Crystal & Space group & System & Theory & Remark & Result & experiment \\
\hline
AgNbSe2 & P-6m2, No. 187 & - & r²SCAN+rVV10 & - & average volume per atom 21.5 A^3/atom & - \\
AgNiFeF6 & P42nm, No. 102 & - & r²SCAN+U & - & computed band gap E_g 1.54 eV & - \\
Cs3Y7Se12 & Pnnm & - & r²SCAN+rVV10 & - & net magnetic moment μ 0.00 μB/atom & - \\
Ga2NP & P3m1, No. 156 & Si at the N position (site 1 of 2), substitution level 1/8 & DFT (r2SCAN) & - & substitution energy 2.12 eV & - \\
hcp elemental cadmium & - & +0.8% [0001] uniaxial strain & DFT (PBEsol) & - & average volume per atom 21.2 A^3/atom & unstrained Cd (P63/mmc): volume 21.59 Å³/atom (diffraction) \\
MgCl2·6H2O & C2/m & - & r²SCAN+D3 & - & formation energy from the elements -1.27 eV/atom & formation enthalpy -2499 kJ/mol for MgCl2(H2O)6 (bischofite, 298 K) \\
ScI3 (scandium(III) iodide) & P63/mmc, No. 194 & - & HSE06+D3 & - & computed smallest valence-to-conduction band separation at the same k-point 2.05 eV; ρ_calc 4.27 g/cm^3; energy relative to competing phases 159 meV/atom & ScI3 (R-3): density 4.7 g/cm³ \\
LiCeON & P4/nmm & - & r²SCAN+rVV10 & - & formation energy from the elements -2.02 eV/atom & - \\
Pb2SnGeS4 & Pm & sheet, 2 layers & rev-vdW-DF2 & - & cleaving energy 0.78 J/m^2 & - \\
SnSi2 & I-4m2 & - & DFT (PBEsol) & - & average volume per atom 24.4 A^3/atom & - \\
HfGeTe4 & Cmc21, No. 36 & - & r²SCAN+D4 & - & net magnetic moment μ 0.00 μB/atom & - \\
Li2PdAu & I4/mmm, No. 139 & - & DFT (r2SCAN) & - & ρ_calc 9.32 g/cm^3; energy relative to competing phases -12 meV/atom; E_coh 3.16 eV/atom; total DOS at the Fermi energy 0.22 per eV per atom & - \\
BaAg4PbS4 & P-3m1, No. 164 & - & hybrid DFT (HSE06) & - & net magnetic moment μ 0.00 μB/atom & - \\
ordered Na0.2Li0.8 & I4/mmm, No. 139 & - & DFT (r2SCAN) & - & ρ_calc 0.69 g/cm^3; energy relative to competing phases 19 meV/atom; E_coh 1.46 eV/atom; total DOS at the Fermi energy 0.42 per eV per atom & - \\
Sr3Mg2Cu2P4 & P-3m1 & - & DFT (r2SCAN) & - & average volume per atom 21.8 A^3/atom & - \\
TiWO5 & Pmn21, No. 31 & (100) surface plane, 7.6 Å thick film & revPBE & doubtful: it includes the strain energy of another functional's geometry & surface energy σ 0.35 J/m^2 & - \\
RbNa2CuS2 & I4/mmm & - & DFT (r2SCAN) & - & net magnetic moment μ 0.00 μB/atom & - \\
BaAg2Sb2 & P4/nmm & - & r²SCAN, from the Fermi surface & - & average plasma frequency 4.13 eV & - \\
PbF4 (lead(IV) fluoride) & I41/amd, No. 141 & - & r²SCAN+rVV10 & - & net magnetic moment μ 0.00 μB/atom & - \\
AgScS2 & R-3m, No. 166 & - & PW91 & - & computed band gap E_g 1.30 eV & - \\
CsNbN2 & I-42d & - & DFT (PBE) & - & ρ_calc 4.86 g/cm^3; energy relative to competing phases -171 meV/atom; E_coh 5.38 eV/atom & - \\
K2CuNbSe4 & Fddd, No. 70 & - & DFT (r2SCAN) & - & average volume per atom 29.4 A^3/atom & - \\
fluorite-type PtSn2 & Fm-3m & -2.4% biaxial strain in the (001) plane, other dimensions held & DFT (PBE) & - & softest optical mode frequency at q = 0 (negative if unstable) 134.7 cm^-1 & - \\
KLiS & P4/nmm & - & DFT (PBEsol) & - & second-order elastic constant C44 16.20 GPa; maximum phonon frequency at Γ (simulation cell) 410.5 cm^-1; ν (Hill average) 0.241; longitudinal acoustic velocity (polycrystalline average) 5.219 km/s; shear sound speed (polycrystalline) 3.049 km/s; Debye characteristic temperature from elastic data 364.8 K & - \\